## tetragonal YNiBC in P4/nmm, tetragonal, electron carriers
r2SCAN + SOC results
remark: The undoped crystal's own electrons and holes change the coefficient by 10 μV/K or more up to 10²¹ per cm³ at 300 K, up to 10²¹ at 600 K and up to 10²¹ at 900 K, and the second set's often at heavier doping and lower temperature too. Those values hang on the overlap, and on giving electrons and holes the same relaxation time. r2SCAN can close a real gap. HSE06 gives these bands no gap
Seebeck coefficient at 900 K (doping 1e+18 per cm³): -13 μV/K
Seebeck coefficient at 900 K (doping 1e+19 per cm³): -13 μV/K
Seebeck coefficient at 900 K (doping 1e+20 per cm³): -13 μV/K
Seebeck coefficient at 900 K (doping 1e+21 per cm³): -13 μV/K

## B2 NiMn in Pm3̄m, cubic, [110] axis strained by +1.6%, remaining dimensions unchanged
MEAM (force field) results
lowest optical phonon at the zone centre (negative if imaginary): 296.5 cm⁻¹

## monoclinic NaInP₂O₇ in P2₁/c, monoclinic
r2SCAN + SOC results
valence spin splitting: 0.00 meV
valence spin splitting coefficient α: 0.00 eV Å
conduction spin splitting: 0.00 meV
conduction spin splitting coefficient α: 0.00 eV Å

## rhombohedral BiSbTe₃ in R3m, rhombohedral, positive charge carriers (holes)
HSE06 + SOC results
Seebeck coefficient at 900 K (doping 1e+18 per cm³): 19 μV/K
Seebeck coefficient at 900 K (doping 1e+19 per cm³): 46 μV/K
Seebeck coefficient at 900 K (doping 1e+20 per cm³): 172 μV/K
Seebeck coefficient at 900 K (doping 1e+21 per cm³): 97 μV/K

## ScSi2 in C2/m
DFT (r2SCAN) results
mean interband ε2 from 800 to 2500 nm: 41

## rock-salt tin antimonide
PET-MAD-S 1.6 (machine-learned potential) results
volume: 28.7 Å³/atom
experiment: volume = 28.79 Å³/atom (diffraction)

## monoclinic CaY₂Te₄ in P2/m, monoclinic, temperature: 300
Boltzmann equation in PET-MAD, on a structure that the potential relaxed and DFT didn't results
mean lattice thermal conductivity at 300 K by the Boltzmann equation in a learned potential: 2.70 W/(m K)
lattice thermal conductivity in its best direction at 300 K by the Boltzmann equation in a learned potential: 3.51 W/(m K)
lattice thermal conductivity in its worst direction at 300 K by the Boltzmann equation in a learned potential: 1.67 W/(m K)
ratio of the best direction's lattice thermal conductivity to the worst's at 300 K by the Boltzmann equation in a learned potential: 2.10
mean lattice thermal conductivity with one isotope of each element at 300 K by the Boltzmann equation in a learned potential: 2.74 W/(m K)
mean width of the phonons, as a share of their frequency, at 300 K by the Boltzmann equation in a learned potential: 1.53 %

## hexagonal HgScAu in P6₃/mmc, hexagonal
SG4 results
volume: 19.3 Å³/atom